DFT results

formula & space group & theory & result & experiment \\
\hline
monoclinic CsRbHfWB2O9 & P2_1 & r²SCAN & ε_inf 2.63; lowest zone-center optical phonon frequency 22 cm^-1; highest zone-centre vibrational frequency including the LO shift 1437 cm^-1 & - \\
alpha-cristobalite silicon dioxide & - & HSE06 & ε_inf 2.17; n 1.47; birefringence 0.004; below-bandgap Fresnel reflectance 0.036; clamped-ion polarisability 2.87 Å³ per formula unit & electronic permittivity 2.2 (along c), refractive index 1.484 (α-cristobalite, at 589.2 nm), size of the birefringence 0.003 (α-cristobalite, single crystal, average value for the natural mineral) \\
BaAg2MgV2O8 & P-3 & r²SCAN & ε_inf 4.21; ε0 − ε∞ 10.4; n 2.05; birefringence 0.017; below-bandgap Fresnel reflectance 0.119; clamped-ion polarisability 23.4 Å³ per formula unit & - \\
rhombohedral Y7CoI12 & R-3 & r2SCAN and r2SCAN+rVV10 & ε_inf 7.04; ε0 − ε∞ 3.47; n 2.65; birefringence 0.326; below-bandgap Fresnel reflectance 0.205; clamped-ion polarisability 116 Å³ per formula unit & - \\